Computed values

formula	symmetry	functional	remark	result	experiment
Fe3O4	P21/m	r2SCAN+U	-	max. atomic moment 3.91 μ_B; μ_0M_s 0.00 T; energy by which FM order is favored over the best competing order -160 meV per magnetic atom	Fe3O4 (Fd-3m): ordered moment 3.6 μB (single crystal, for Fe, 298 K, B (octahedral) site, possibly 1.2% Ti, room temperature uncertain); Fe3O4 (spinel, Fd-3m): saturation magnetisation 0.6 T (293 K)
LiNi2AlO4	Cmmm	DFT (r2SCAN)	-	max. atomic moment 1.56 μ_B; μ_0M_s 0.00 T; energy by which FM order is favored over the best competing order -189 meV per magnetic atom	-
CeRhZn	Pnma	DFT (r2SCAN)	the magnetic order is undecided	max. atomic moment 0.71 μ_B; μ_0M_s 0.16 T; abs(P(E_F)) 57 %; energy by which FM order is favored over the best competing order 2 meV per magnetic atom	-
tetragonal WTaMnO6	P4_2nm	DFT-PBE	-	max. atomic moment 3.74 μ_B; μ_0M_s 0.00 T; energy by which FM order is favored over the best competing order -15 meV per magnetic atom	-
LiFePO4	P4/n	r2SCAN+U+rVV10	-	max. atomic moment 3.45 μ_B; μ_0M_s 0.00 T; energy by which FM order is favored over the best competing order -4 meV per magnetic atom	LiFePO4 (olivine, Pnma): ordered moment 3.8 μB (for Fe, neutron diffraction); LiFePO4 (orthorhombic olivine, Pnma): saturation moment per atom 0.6286 μB (single crystal, in a saturating field, 5 K, pulsed-field magnetization)
monoclinic ordered ReI1.5Cl2.5	P2/c	r2SCAN+rVV10	-	max. atomic moment 1.27 μ_B; μ_0M_s 0.00 T	-
orthorhombic NiGd2Si2	Cmcm	DFT (r2SCAN)	-	max. atomic moment 7.18 μ_B; μ_0M_s 1.71 T; abs(P(E_F)) 27 %; energy by which FM order is favored over the best competing order 6 meV per magnetic atom	-
cubic CoMnLiGe	F-43m	DFT (r2SCAN)	-	max. atomic moment 3.48 μ_B; μ_0M_s 0.74 T; abs(P(E_F)) 89 %; energy by which FM order is favored over the best competing order 20 meV per magnetic atom	-
triclinic TaUBiO6	P-1	DFT-PBEsol	-	max. atomic moment 1.60 μ_B; μ_0M_s 0.20 T; abs(P(E_F)) 100 %; energy by which FM order is favored over the best competing order 46 meV per magnetic atom	-
rock salt MnO	-	PBE+U	-	max. atomic moment 4.27 μ_B; μ_0M_s 0.00 T; energy by which FM order is favored over the best competing order -64 meV per magnetic atom	ordered moment 5 μB (for Mn, neutron diffraction)
rhombohedral UBiO4	R-3m	r2SCAN+rVV10	-	max. atomic moment 0.88 μ_B; μ_0M_s 0.14 T	-
orthorhombic CoK2As2	Amm2	DFT (r2SCAN)	-	max. atomic moment 1.24 μ_B; μ_0M_s 0.00 T; energy by which FM order is favored over the best competing order -4 meV per magnetic atom	-
cubic quadruple perovskite Mn7PrO12	-	DFT (r2SCAN)	4f moments left out	max. atomic moment 3.42 μ_B; μ_0M_s 1.58 T; abs(P(E_F)) 100 %; energy by which FM order is favored over the best competing order 6 meV per magnetic atom	-
Heusler GaMnCo2	-	DFT (r2SCAN)	-	max. atomic moment 2.95 μ_B; μ_0M_s 1.12 T; abs(P(E_F)) 20 %; energy by which FM order is favored over the best competing order 26 meV per magnetic atom	ordered moment 3 μB (L21, for Mn), saturation moment per atom 1.01 μB (L21, spontaneous magnetisation at 4.2 or 5 K)
orthorhombic Fe2MnO4	Ima2	r2SCAN+U	-	max. atomic moment 4.12 μ_B; μ_0M_s 0.00 T; energy by which FM order is favored over the best competing order -234.8 meV per magnetic atom	Fe2MnO4 (Fd-3m): saturation magnetisation 0.515 T (298 K); Fe2MnO4 (spinel, Fd-3m): ordered moment 4.6 μB (for Mn, 4.2 K, tetrahedral A-site average, about 81% Mn, rest Fe, neutron diffraction)
orthorhombic PtMn2CaO6	Cmmm	r2SCAN+U	the magnetic order is undecided	max. atomic moment 2.92 μ_B; μ_0M_s 0.65 T; abs(P(E_F)) 56 %; energy by which FM order is favored over the best competing order 3.7 meV per magnetic atom	-